Crystal  Space group  System  experiment  Functional  Remark  Result
InGeTe  R3̄m  -  -  r2SCAN+rVV10  -  bulk modulus B 29 GPa
Zn₈AgCu₂  C2/m  -  -  r²SCAN  -  Fermi-level density of states 0.20 per eV per atom
Tl₃AsO₄  P6₃  -  -  GAM  -  one-third of the trace of the high-frequency dielectric tensor 4.518; n_avg (long-wavelength limit, mean over directions) 2.126; optical birefringence (extraordinary minus ordinary) 0.046
Cs2HfF6  P-3m1  -  -  r²SCAN  -  bulk modulus B 25 GPa
ScB₄N₅  Imm2  -  -  PET-MAD-S 1.6 (machine-learned potential)  -  formation energy per atom -1.1 eV per atom
GaTi₄O₂S  P6̄m2  -  -  GGA-PBEsol  -  min. optical phonon freq. at Γ (imag. as negative) 93.04 cm-1; ρab (phonon-limited, 300 K) 144.5 μΩ·cm; 300 K lattice-scattering resistivity along c 146.6 μΩ·cm; dimensionless electron–phonon coupling λel-ph 1.123; electron MFP at 300 K 1.539 nm
MnNiZnGa  F-43m  -  -  r²SCAN  -  orbital-resolved DOS at EF for Mn 3d (eV⁻¹ per Mn atom) 0.43; orbital-resolved DOS at EF for Ni 3d (eV⁻¹ per Ni atom) 0.58; orbital-resolved DOS at EF for Zn 3d (eV⁻¹ per Zn atom) 0.008; orbital-resolved DOS at EF for Ga 4s (eV⁻¹ per Ga atom) 0.055; orbital-resolved DOS at EF for Ga 4p (eV⁻¹ per Ga atom) 0.26
W2SeS3  Pm  F on S's site, site 1b at -0.0 0.5 0.75, in the growth that favours it most  -  r2SCAN+rVV10 with HSE06 band edges  -  charge-state +1 formation energy (EF at the VB maximum) 1.02 eV; charge-state 0 formation energy (EF at the VB maximum) 1.82 eV; charge-state -1 formation energy (EF at the VB maximum) 3.09 eV
InCrB₂O₆  R3̄  -  -  r2SCAN+U  -  formation energy per atom -2.5 eV per atom
C₂₀H₂₀Cl₂N₄PtS₄  P1̄  -  -  r2SCAN+rVV10  -  E_hull 198 meV/atom; crystal binding energy relative to isolated atoms 4.83 eV per atom; density ρ 1.99 g/cm^3; E_form (SOC) -0.101 eV per atom
YGa₂(112̄0)/Ni₂B(110)  -  -  -  r2SCAN+rVV10  -  interface separation energy 4.10 J/m^2; minimum distance across the interface d_min 2.27 Å; contact potential difference -0.32 eV
Fe₂Re₃  P4₁32  -  -  r²SCAN  -  absolute value of the spin moment μS at the Fe site (SOC included) 2.23 μB; total spin moment (SOC included) 3.89 μB per formula unit
PtMnBaO₆  P312  -  -  r²SCAN  -  bulk modulus B 100 GPa
cubic CuI(100) on a CuInTe₂(001) substrate, lattice match 3  -  -  -  r2SCAN+rVV10 with HSE06 band edges  not checked against measurements  barrier height for holes going from the film to the substrate -0.14 eV; barrier height for electrons going from the substrate to the film 1.58 eV
ordered TiI₀.₅Br₁.₅  Pmn2₁  -  -  r2SCAN+U+rVV10 shifted to the HSE06 gap  -  refractive index extrapolated to infinite wavelength 2.02; optical permittivity ε_opt 4.07; index of refraction n for 589 nm light 2.10; long-wavelength Δn 0.104; optical birefringence at 589 nm 0.163; E_onset (direct absorption, α = 1/μm) 2.75 eV
MoTe₂  P6₃mc  2D form, thickness of 3 layers  MoTe2 (P63/mmc): surface electron affinity 4.14 eV (film, 5.6 nm, UPS valence edge combined with the Tauc gap)  r²SCAN  doubtful  surface electron affinity (EA) 3.9 eV
TaNb3V8  P3m1  -  -  r²SCAN  -  orbital-resolved DOS at EF for Ta 5d (eV⁻¹ per Ta atom) 0.52; orbital-resolved DOS at EF for Nb 4d (eV⁻¹ per Nb atom) 0.45; orbital-resolved DOS at EF for V 3d (eV⁻¹ per V atom) 0.80
AlN  -  C dopant on a N site next to a S dopant on a N site  -  HSE  -  binding energy Eb for EF at midgap (isolated defects minus complex) 0.58 eV; binding energy Eb for EF at the CBM (isolated defects minus complex) 0.28 eV; binding energy Eb for neutral pair from neutral constituents (isolated defects minus complex) 4.19 eV
La3CuSnSe7  P63  Sb on Sn's site, in the growth that favours it most  -  r2SCAN+rVV10 with HSE06 band edges  -  charge-state +1 formation energy (EF at the VB maximum) -0.50 eV; charge-state 0 formation energy (EF at the VB maximum) 0.56 eV; charge-state -1 formation energy (EF at the VB maximum) 1.82 eV
SnBe₂SiP₄  Pmn2₁  -  -  r2SCAN+rVV10  -  cell volume per atom 18 Å³/atom
VRu2Si  Fm-3m  at 5 GPa  -  SevenNet-0 (machine-learned potential)  not the ground state  cell volume per atom 13 Å³/atom
Nb₃Y₁₁O₂₄  P1  -  -  r²SCAN  -  largest linear electro-optic coefficient 5.21 pm/V; (n³r)_max 44.8 pm/V; largest electro-optic n³r normalised to the permittivity along the field 1.88 pm/V
MgSnS₂  R3̄m  P = 1.5 GPa  -  GGA-PBEsol  -  cell volume per atom 20 Å³/atom
C12H12Cl2N2Zn  P21/m  -  -  r2SCAN+SOC  -  magnitude of the valence-band spin splitting 0.00 meV; linear-in-k valence-band spin-splitting parameter 0.00 eV Å; conduction-band spin splitting Δc 0.00 meV; coefficient α of the linear-in-k spin splitting in the conduction band 0.00 eV Å
PtSnS₂Se₂  -  neutral Se vacancy defect (next to 1 Pt and 2 Sn) in a sheet, cell size N_atoms = 36  -  GGA-PBEsol  doubtful  electron affinity (EA) 4.5 eV
C₈H₄N₂  P2₁/c  P = 1.5 GPa  -  r2SCAN+D3(BJ)  -  harmonic average of the effective mass of holes over crystal directions 1.421 m0
FrGaGe  P-6m2  -  -  r²SCAN  -  reflectance dip wavelength 600 nm; dip reflectivity R_dip 29 %
Sb₈Te₉  P3̄m1  -  -  HSE06 with spin-orbit coupling  -  energy gap Eg from HSE06 with spin-orbit interaction 0.00 eV; signed inversion gap at the HSE06 level (positive if normal, negative if inverted) -0.17 eV; HSE06 topological band gap 0.00 eV
Bi₂Ag₂Pd₅  C2/m  -  -  r²SCAN  -  principal EFG component Vzz at the Ag site 3.90 ×10²¹ V/m²; EFG asymmetry (Ag) 0.92; principal EFG component Vzz at the Bi site -8.98 ×10²¹ V/m²; EFG asymmetry (Bi) 0.23; size of the Bi NMR quadrupolar coupling CQ 91.7 MHz; frequency of the uppermost Bi NQR line 15.2 MHz
Hf3Ni4  I4/mmm  -  -  MACE-MPA-0 (machine-learned potential)  -  cell volume per atom 16 Å³/atom
Zn₂KRbAsP  P3m1  -  -  r2SCAN+rVV10  -  conduction-band density-of-states effective mass 0.15 m0; NC (300 K) 1.4e+18 per cm³; E_CB2 − E_CB1 0.66 eV; hole effective mass 0.43 m0; mdh* 1.5 m0; effective DOS Nv (T = 300 K) 4.7e+19 per cm³
IrMgLa₂O₆  R3̄  -  -  r²SCAN  -  imaginary dielectric function ε2 (interband only) at 3 eV 1.5; imaginary dielectric function ε2 (interband only) at 5 eV 0.46